* Nb3Be2 (No. 127): r2SCAN G-modulus 78.0 GPa, Young's modulus of elasticity 203 GPa, lateral contraction ratio ν 0.30, volumetric mass density 6.92 g/cm³, bulk modulus B 170 GPa, universal elastic anisotropy index 0.06
* La2PdSb2 (No. 186): r2SCAN+rVV10 heat of formation -1.36 eV/atom
* LiCrMo2O8 (No. 2): r2SCAN+U and HSE06 highest polar LO phonon frequency 1019 cm⁻¹
* Ag3HfF8 (No. 221): HSE06 calculated bandgap E_g for a single spin orientation 4.99 eV
* YNiGe3 (Cmmm): r2SCAN0 lattice constant a 4.029 Å, cell length b 21.381 Å, length of lattice vector c 4.063 Å [lab value: a = 4.06, b = 21.529, c = 4.063 Å (SmNiGe3-type orthorhombic, powder XRD, on the paper's own axes)]
* Ba2YAlTe5 (No. 36): r2SCAN+rVV10 V_zz(Y) -1.32 ×10²¹ V/m², η of the EFG at Y 0.87, V_zz(Al) -1.32 ×10²¹ V/m², η of the EFG at Al 0.41, Al quadrupolar coupling magnitude 4.69 MHz, frequency of the uppermost Al NQR line 1.36 MHz
* LiSr2IO6 (No. 12): r2SCAN shifted to the HSE06 gap direct optical absorption onset E_onset at 1 μm⁻¹ 5.45 eV, calculated absorption onset energy minus bandgap 0.87 eV, direct optical absorption onset E_onset at 10 μm⁻¹ 5.76 eV, direct absorption coefficient at 589 nm 0.00 per μm, maximum theoretical PV efficiency for a 0.5-micrometer-thick absorber (direct absorption only) 0.0 %
* In4GaP3Sb2 (F222), Se substituting for Sb, 1 in 6: r2SCAN lattice constant a 6.058 Å, cell length b 6.056 Å, length of lattice vector c 30.41 Å, average distance from the dopant site to its 4 nearest neighbors 2.740 Å, lattice volume change on a per-atom basis -0.465 %